First-principles data

According to HSE06, a random alloy of Cu3V0.5P1.5O8 (space group P-1) has a computed Eg of 3.42 eV. At the HSE06 level, Pd₂SnGe (space group P2₁/c) shows a computed Eg of 0.00 eV. According to r²SCAN, Yb₄AgPt₃Sb₄ (space group P4̄3m) has a computed Eg of 0.00 eV. At the r2SCAN+rVV10 level, Sc₃AsTe₂ (space group C2/m) shows a computed Eg of 0.00 eV. At the CAM-B3LYP level, Ag₂CdGeSeTe₃ (space group Cm) (Cm chemical order, 50% hetero-pairs) shows a computed Eg of 2.91 eV. According to HSE06, BaTiPdAs2 (space group I-4m2) has a computed Eg of 0.38 eV. At the HSE06 level, Na₂Rh₂ZrO₆ (space group C2/m) shows a computed Eg of 3.52 eV. Experiment gives CuTaO3 (R-3c) a band gap of 2.23 eV (powder, diffuse reflectance). According to GGA-PBEsol, CuTaO₃ (space group C2/m) has a computed Eg of 1.60 eV. According to HSE06, Cs₂RbAlSb₂ (space group Ibam) has a computed Eg of 1.36 eV. Measurements on SrO (Fm-3m) find a band gap of 5.7 eV. At the HSE06 level, B2 SrO shows a computed Eg of 4.33 eV. At the HSE06 level, NaTl(SeO₄)₂ (space group C2/m) shows a computed Eg of 3.30 eV. At the r2SCAN+rVV10 level, MgSb₆S₈I₄ (space group P1̄) shows a computed Eg of 1.72 eV.